DFT results

compound	space group	system	experiment	theory	remark	result
hexagonal lanthanum oxysulfide	P-3m1, #164	on the r2SCAN structure	-	G0W0 from PBE	-	calculated band gap 4.58 eV
CaMnSi2O6	C2/c	at 600 K	-	r2SCAN+U	-	lattice thermal conductivity (a) 2.5 W/(m K); lattice thermal conductivity (b) 2.2 W/(m K); lattice thermal conductivity (c) 4.5 W/(m K)
PbLi2GeO4	Pmn21, #31	-	-	r2SCAN shifted to the HSE06 gap + spin-orbit coupling	-	onset of direct absorption at 1 per μm 4.09 eV; calculated onset above band gap 0.03 eV; onset of direct absorption at 10 per μm 4.22 eV; direct absorption at 589 nm 0.00 per μm; efficiency of an ideal solar cell 0.5 μm thick by direct absorption 0.0 %
AuMgF6	C2/c, #15	-	-	r2SCAN shifted to the HSE06 gap	-	refractive index at 589 nm (at 30° from a) 1.79; refractive index at 589 nm (along b) 1.87; refractive index at 589 nm (at 29° from c) 1.94
ZnNiRuTi	Pmmm, #47	on the lattice of ScRuNiZn	-	rSCAN	doubtful	density of states within about 0.2 eV of the Fermi level 0.275 states/eV per atom
AlMoB MAB phase	-	-	-	HSE06 + spin-orbit coupling	-	undoped Seebeck coefficient (300 K) -11 μV/K; undoped Seebeck coefficient (600 K) -18 μV/K; undoped Seebeck coefficient (900 K) -18 μV/K
K4O(SO4)	Cmc21	-	-	r2SCAN+rVV10	-	shear modulus 7 GPa; Young's modulus 19 GPa
C14 Fe2Hf	-	-	Fe2Hf (Fd-3m): saturation moment per atom = 1.12 μB (4.2 K, saturation magnetization)	r2SCAN	-	largest atomic moment 2.56 μB; magnetisation 0.98 T; size of the spin polarisation at Fermi level 15 %; lead of parallel spins over the best other order 141 meV per magnetic atom
C20H30N10P2PtS2	P-1, #2	-	-	r2SCAN+rVV10	-	elastic constant (C44) 5.5 GPa; elastic constant (C55) 4.9 GPa; elastic constant (C66) 11.6 GPa; elastic constant (C14) -1.9 GPa; elastic constant (C15) 1.3 GPa; elastic constant (C16) -0.1 GPa
C6H6Cl2FeN2S2	C2/c, #15	-	-	r2SCAN+rVV10	-	bulk modulus 19 GPa
2H-SnS2	P-3m1	+1.5% shear strain between [1-100] and [0001]	SnS2 (P-3m1): thermal conductivity = 3.45 W/(m K) (nanostructure, 16 nm, in the basal plane, 295 K, microfabricated thermoelectric measurement platform)	r2SCAN+D3(BJ)	doubtful: the differences between the cells may be largely numerical noise or rounding	lattice thermal conductivity along the c axis at 300 K 2.135 W/(m K)
RuCoZr2Hf2Si4	Cm, #8	-	-	MACE-MPA-0 (machine-learned potential)	-	volume 16.2 Å³ per atom
FeMnMo2B3	Cmcm, #63	double counting: fixed, bands: r2scan, kelvin: 600	-	r2SCAN+DMFT at 600 K with a fixed double counting	with mostly assumed scattering	paramagnet's power factor at 600 K by DMFT 0.0 μW/(cm K²); paramagnet's electronic thermal conductivity at 600 K by DMFT 20.8 W/(m K)
CaCrO5P	C2/c, #15	at 600 K	-	r2SCAN+U	-	lattice thermal conductivity (a) 2.1 W/(m K); lattice thermal conductivity (b) 2.3 W/(m K); lattice thermal conductivity (c) 2.2 W/(m K)
hexagonal Pt2Si3(0001)/trigonal HfSe2(0001) interface	-	-	-	r2SCAN+rVV10	this method failed a lab check: work of separation	work of separation 1.20 J/m²
F-43m SiC(100) on P4/nmm NaMgAs(001)	-	-	-	r2SCAN+rVV10	-	work of separation 1.35 J/m²; shortest distance across 2.40 Å; interface dipole 4.28 eV
MoNbS4	-	nanosheet, +2% biaxial strain in its plane	-	LDA	-	work function 6.34 eV
SnPd5Si	P4/mmm, #123	-	-	r2SCAN	-	bulk modulus 173 GPa
AlY3S6	Cmc21, #36	-	-	r2SCAN	signs depend on the cell's orientation	electrons' part of the Pockels coefficient (r33) 0.85 pm/V; electrons' part of the Pockels coefficient (r23) -0.52 pm/V; electrons' part of the Pockels coefficient (r42) -0.50 pm/V; electrons' part of the Pockels coefficient (r13) -0.50 pm/V; electrons' part of the Pockels coefficient (r51) -0.51 pm/V
La12Co6Ni	Im-3	-	-	r2SCAN	-	nearest neighbours (Co–Co) 2.28 Å; nearest neighbours (La–Co) 2.79 Å; nearest neighbours (La–Ni) 3.60 Å
C12H10O2PbS2	P21/c, #14	-	-	r2SCAN+rVV10	-	electrons per atom (filled shells, Pb 6s) 2.0; band centre from the valence band top (filled shells, Pb 6s) -7.31 eV; electrons per atom (filled shells, Pb 6p) 1.3; band centre from the valence band top (filled shells, Pb 6p) -2.94 eV; electrons per atom (filled shells, H 1s) 0.6; band centre from the valence band top (filled shells, H 1s) -6.96 eV
TaCu2RbTe4	Ama2, #40	-	-	r2SCAN+rVV10	-	gap slope with pressure -78.5 meV/GPa; calculated gap slope with log volume 1.79 eV; calculated least direct gap slope with log volume 1.74 eV; hydrostatic bulk modulus 22.8 GPa
CaLaIrRuSn2	Pmm2	-	-	HSE06	-	calculated band gap 0.00 eV
PdCuAl3	Cmc21	-	-	r2SCAN	-	mean Bader basin volume (Pd) 25.9 Å³; mean Bader basin volume (Cu) 17.9 Å³; mean Bader basin volume (Al) 9.1 Å³
BePt2Nb	P4/mmm, #123	-	-	r2SCAN	-	mean interband ε2 from 800 to 2500 nm 31
PtIr5(110)	P4/mmm, #123	7.7 Å film	-	r2SCAN+SOC	-	work function 5.62 eV
Al0.125Ga0.875N/Al0.375Ga0.625N on GaN(0001)	-	-	-	HSE06 + spin-orbit coupling	-	electron barrier from the first layer into the second 0.285 eV; calculated first layer's gap 3.466 eV; calculated second layer's gap 3.881 eV
Sc2PdAu	P4/mmm	-	-	PBEsol	-	lowest optical phonon at the zone centre (negative if imaginary) 71.97 cm⁻¹; resistivity from phonons at 300 K (in the basal plane) 24.63 μΩ cm; resistivity from phonons at 300 K (along c) 24.16 μΩ cm; electron-phonon coupling constant λ 0.637; electrons' mean free path at 300 K 3.644 nm
ZnRh4Hf5	P4/mmm, #123	-	-	r2SCAN	-	interband ε2 (0.5 eV) 66; interband ε2 (0.75 eV) 38; interband ε2 (1 eV) 25; interband ε2 (1.25 eV) 23; interband ε2 (1.5 eV) 22; interband ε2 (2 eV) 14
AlTa2W	P42/mmc, #131	-	-	EAM (force field)	without LO-TO splitting	top optical phonon 268 cm⁻¹
Bi8AlBa4	Pmm2, #25	-	-	r2SCAN+rVV10	-	resistivity times mean free path along worst axis 62.1 ×10⁻¹⁶ Ω m²
NpSrK2F8	Pmmm, #47	-	-	r2SCAN shifted to the HSE06 gap	-	refractive index at 589 nm (along a) 1.47; refractive index at 589 nm (along b) 1.47; refractive index at 589 nm (along c) 1.49